Laboratory data

ThBi2 (P4/nmm, 6 atoms per cell, diffraction) was studied experimentally, and its cell volume V equals 187.6 Å³.